DFT results

## rock-salt CdO
PET-OMAD-S (machine-learned potential) results
mean linear thermal expansion coefficient at 300 K: 12.96 10⁻⁶/K
mean Grüneisen parameter at 300 K: 1.878
heat capacity at constant pressure at 300 K: 45.72 J/(mol K)
entropy at 298.15 K: 57.68 J/(mol K)
experiment: linear thermal expansion coefficient = 13.2 10⁻⁶/K (293 K), heat capacity = 43.6 J/(mol K) (rock-salt, 298 K), standard entropy = 54.8 J/(mol K) (monteponite, 298.15 K)

## CaN2Sn (Pna2_1)
a learned potential, quasi-harmonic to first order, at constant pressure, on a structure that the potential relaxed and DFT didn't results
heat capacity at constant pressure at 300 K by a learned potential: 77.6 J/(mol K)

## B1 OZn
PBEsol results
mean linear thermal expansion coefficient at 300 K: 13.78 10⁻⁶/K
mean Grüneisen parameter at 300 K: 2.111
heat capacity at constant pressure at 300 K: 44.24 J/(mol K)
entropy at 298.15 K: 48.10 J/(mol K)
experiment: OZn (Fm-3m): linear thermal expansion coefficient = 15.9 10⁻⁶/K (nanostructure, 298 K, X-ray powder diffraction); OZn (P63mc): Grüneisen parameter = 0.64 (298 K); OZn (wurtzite, P63mc): heat capacity = 40.2 J/(mol K) (298 K); OZn (zincite, P63mc): standard entropy = 43.64 J/(mol K) (298 K)

## bcc Nb, at 1.5 GPa
PBEsol results
mean linear thermal expansion coefficient at 300 K: 6.815 10⁻⁶/K
mean Grüneisen parameter at 300 K: 1.607
heat capacity at constant pressure at 300 K: 25.02 J/(mol K)
entropy at 298.15 K: 35.25 J/(mol K)
experiment: Nb (Im-3m) at ambient pressure: Grüneisen parameter = 1.68 (at normal volume (V/V0 = 1)), heat capacity = 25.3 J/(mol K) (293 K), standard entropy = 36.4 J/(mol K) (298.15 K, evaluated compilation); Nb (bcc, Im-3m) at ambient pressure: linear thermal expansion coefficient = 7.1 10⁻⁶/K (291 to 373 K, 99.92% pure)

## Ni3Sb4Zr3 (I-43d), element: Sb
r2SCAN, harmonic, at constant volume results
harmonic heat capacity at 298 K by r2SCAN: 236 J/(mol K)

## Li2MgAu3 (P-3m1), element: Au
a learned potential, harmonic, on a structure that the potential relaxed and DFT didn't results
ratio of the lowest phonon gap's upper edge to its lower (1 if there is no gap) by a learned potential: 2.74
zero-point energy by a learned potential: 36.0 meV per atom
vibrational entropy at 298 K by a learned potential: 221.4 J/(mol K)
mean frequency of Au's vibrations by a learned potential: 65 cm⁻¹
root-mean-square displacement of Au along one axis at 298 K by a learned potential: 0.136 Å

## β-CuI (P6_3mc)
PET-OMAD-S (machine-learned potential) results
entropy at 298.15 K: 89.54 J/(mol K)
experiment: CuI (zincblende, F-43m): standard entropy = 96.6 J/(mol K)

## AsGaPSc (R3m)
PET-OMAD-S (machine-learned potential) results
lowest optical phonon at the zone centre (negative if imaginary): 44.85 cm⁻¹
mean linear thermal expansion coefficient at 300 K: 2.505 10⁻⁶/K
mean Grüneisen parameter at 300 K: 0.303
heat capacity at constant pressure at 300 K: 91.44 J/(mol K)
entropy at 298.15 K: 128.96 J/(mol K)